DFT results

lanthanum bismuthide (100) [Fm-3m] deposited on lithium antimonide (100) [Fm-3m] was studied in r2SCAN+rVV10, where its smallest cross-interface atomic separation equals 3.12 Å and its interface dipole Δ equals 0.868 eV.
CdZnTeS (space group P3m1) was studied in HSE06, where its net magnetization equals 0.00 μ_B/atom.
Within r²SCAN, Y2ScMg8 (space group C2/m) is found to have an Y 4d PDOS at E_F (states/eV/Y atom) of 1.26 and a Sc 3d PDOS at E_F (states/eV/Sc atom) of 1.29.
zinc germanium arsenide (ZnGeAs2) (space group No. 115) was studied in r²SCAN, where its E_F-referenced center of mass of the occupied As 4s partial DOS equals -11.20 eV, its per-atom electron population of the occupied As(4p) states equals 3.9 and its E_F-referenced center of mass of the occupied As 4p partial DOS equals -3.19 eV.
Within r²SCAN, Sr2Sb2O5 (space group P21/m) is found to have a shear modulus of 28 GPa and an elastic modulus of 70 GPa.
Within r²SCAN, SmZrF7 (space group P21) (at 300 K) is found to have a cubic anharmonic force as a percentage of the harmonic force at classical thermal displacements of 19, a four-phonon percentage of the total scattering rate of heat-carrying phonons of 36 and a Wigner coherence term as a percentage of total κ_L of 52.
Within r2SCAN+rVV10 shifted to the HSE06 gap, C13H12AgN3O3 (space group No. 2) is found to have a refractive index at 589 nm for light polarized at 16° to a of 1.58, an index of refraction at 589 nm for light polarized 37° from the c-axis of 1.91 and a n (λ = 589 nm, E at 47° to b) of 2.03.
Within r²SCAN, Ba3SrZn2W2O12 (space group No. 160) is found to have a K_0 of 145 GPa.
Within r²SCAN, the Ir-Rh-Cu compound Ir2Rh2Cu (space group No. 8) (at 5 GPa) is found to have a mean density of states in a window of roughly ±0.2 eV centred on E_F of 0.916 states/eV per atom.
La3CuGeSe7 (space group No. 173) was studied in LAK, where its cell parameter a equals 10.911 Å and its c equals 6.330 Å. In the lab, it shows a = 10.725, c = 6.133 Å (diffraction).
Within r²SCAN, Ruddlesden-Popper Ba2SnO4 (space group I4/mmm) is found to have a shear modulus of 55.9 GPa, an elastic modulus of 143 GPa, a ν of 0.28, a crystallographic density D_x of 6.60 g/cc, a modulus of hydrostatic compression of 110 GPa and an A_U of 0.23. Experiment gives Ba2SnO4 (I4/mmm) a density of 6.4 g/cm³ (nanostructure, experimental, nanocrystalline powder, hydrostatic in toluene).
Hf2Zr2S3Se5 (space group No. 156) (+3% biaxial strain in the (0001) plane, other dimensions held) was studied in r2SCAN+D3(BJ), where its lowest Γ-point phonon frequency excluding acoustic modes (imaginary reported as negative) equals 13.42 cm-1.
Within r2SCAN+rVV10, LaAgP2Se6 (space group No. 163) is found to have a K/G of 2.56, a longitudinal speed of sound of 2.70 km/s, a shear sound velocity of 1.37 km/s, a Debye sound velocity v_D of 1.54 km/s, a T_Debye of 152 K and a κ_ph,min of 0.34 W/m-K.
The (001) surface plane of lithium calcium silicide (LiCaSi2) (space group No. 62) (terminated by Si over Li) was studied in r²SCAN, where its change in distance of the outermost Si atoms from the slab midplane on relaxation equals -0.07 Å.
Within r²SCAN, indium oxide (In2O3) (space group No. 148) is found to have a net magnetization of 0.00 μ_B/atom.
The (101) surface plane of lanthanum osmium palladium antimonide (La16OsPd15Sb32) (space group No. 121) was studied in r2SCAN+rVV10, where its surface energy equals 1.02 J/m^2.